Computed values

## tetragonal Nd2Ni2In (110) surface [P4/mbm], Nd termination above 2 In and, on the other side, Ni termination above Nd2Ni2
r2SCAN meta-GGA results
mean surface energy: 1.18 J/m²
mean tensile surface stress averaged over directions: 0.9 N/m

## SmMoO4Cl [C2/m], (001) surface
RPBE results
adsorption energy of H by RPBE: 0.80 eV

## tetragonal ZrTi4Ni [P4/mmm]
r2SCAN meta-GGA results
unscreened plasma energy of free electrons: 3.60 eV
least unscreened plasma energy over polarisations: 3.14 eV
lowest plasmon: 16.70 eV
plasmonic quality −ε1/ε2 at 633 nm: 0.45
sunlight absorbed by an opaque piece: 37 %
daylight through a 10 nm film: 26 %

## film of CoSi(110) on cubic CdSe(110)
r²SCAN+rVV10 results
remark: this method failed a lab check: work of separation
work of separation: 1.11 J/m²

## C4H5BrAtN3 [P-1]
HSE06+D3 results
theoretical band gap: 2.68 eV

## orthorhombic Mg3Au2Cu [Cmmm]
r2SCAN meta-GGA results
lowest optical phonon at the zone centre (negative if imaginary): 34.79 cm⁻¹

## tetragonal SrAgSCl [P4/nmm], uniaxial strain ε = +2.4% along [001]
r²SCAN+D3(BJ)-ATM results
remark: without LO-TO splitting
highest zone-center phonon: 282 cm-1

## triclinic Ba8AlRh7F40 [P-1]
r2SCAN meta-GGA results
bulk modulus: 56 GPa

## orthorhombic Ca2SnO4 [Pbam], oxygen self-interstitial, at the allowed chemical potentials that minimize its formation energy
r²SCAN with HSE06 band edges results
formation energy with Fermi level at valence band top (charge +2): 0.47 eV
formation energy with Fermi level at valence band top (charge +1): 0.85 eV
formation energy with Fermi level at valence band top (charge 0): 1.89 eV
formation energy with Fermi level at valence band top (charge -1): 4.88 eV
formation energy with Fermi level at valence band top (charge -2): 7.56 eV

## P_Si substitutional defect at the Si(001)-SiO2 interface, rough-interface model, 0.84·10¹⁴ at./cm²
r2SCAN meta-GGA results
remark: another sort of site lies lower; a nearly equal site gives another shift; includes band bending; an idealized interface; this method failed its lab check
potential step from the dopant (rise of SiO2's bands against Si's): -0.41 eV

## tetragonal Fe4Rh5 [I4/mmm]
r2SCAN meta-GGA results
site moments (Fe): 3.25 μB

## Ca4As2O(001)/TlCl(110) junction
r²SCAN+rVV10 with HSE06 band edges results
valence offset (film less substrate): 1.08 eV
conduction offset (film less substrate): 0.674 eV

## Mg7NiO8 [P4/mmm]
r²SCAN+U results
bulk modulus: 171 GPa

## orthorhombic Ta4Mo3Ir [Pmmm], (001) in-plane biaxial strain of +0.8%
DFT (PBEsol) results
density of states within about 0.2 eV of the Fermi level: 0.561 states/eV per atom
energy relative to the unstrained cell: 2.478 meV/atom
mean in-plane stress, positive in tension: 3.036 GPa

## tetragonal BaPtIn6 [P4/mmm]
r2SCAN meta-GGA results
resistivity times mean free path along worst axis: 40.1 ×10⁻¹⁶ Ω m²

## orthorhombic Sr2TbCu2GaO7 [Ima2], absolute temperature 600 K
r2SCAN meta-GGA results
cubic forces at classical thermal displacements percent of harmonic: 26
four phonon percent of heat carrying phonons scattering: 16
tunnelling percent of conductivity: 37

## Au6ZnGa2 [C2/m]
r2SCAN meta-GGA results
states at the Fermi level: 0.27 per eV per atom

## ScMg2Pd5 [I4/mmm]
r2SCAN meta-GGA results
mean Bader charge (Sc): 1.68 e
mean Bader charge (Mg): 1.57 e
mean Bader charge (Pd): -0.96 e

## hexagonal ThRu3B2 [P6/mmm]
r2SCAN meta-GGA results
unscreened plasma energy of free electrons: 4.44 eV
least unscreened plasma energy over polarisations: 3.80 eV
lowest plasmon: 13.24 eV
sunlight absorbed by an opaque piece: 44 %
daylight through a 10 nm film: 22 %
width of hyperbolic range: 0.00 eV

## monoclinic LaScTa2O8 [C2]
MACE-MPA-0 (machine-learned potential) results
remark: without LO-TO splitting
highest zone-center phonon: 766 cm-1

## monoclinic AgCrP2O7 [P21/c]
r²SCAN+U results
largest spin moment within a sphere: 2.42 μB
mean spin splitting in the top 1 eV of filled states: 0.009 eV
mean spin splitting in the bottom 1 eV of empty states: 0.014 eV
best other order less best altermagnet: 0.0 meV per magnetic atom

## wurtzite BeO, (10-10) in-plane biaxial strain of +1%
r2SCAN meta-GGA results
volume: 7.0 Å³/atom
experiment: unstrained BeO (P63mc): volume = 6.90 Å³/atom (diffraction)

## ZrTa2P [Cmcm]
r2SCAN meta-GGA results
unscreened plasma energy of free electrons: 3.89 eV
least unscreened plasma energy over polarisations: 3.69 eV
lowest plasmon: 20.32 eV
sunlight absorbed by an opaque piece: 45 %
daylight through a 10 nm film: 23 %
width of hyperbolic range: 0.00 eV

## tetragonal CoNi6Cu [P4/mmm]
rev-vdW-DF2 results
density of states within about 0.4 eV of the Fermi level: 1.301 states/eV per atom
spin polarisation near the Fermi level: -60.26 %
largest spin moment on one atom: 1.708 μB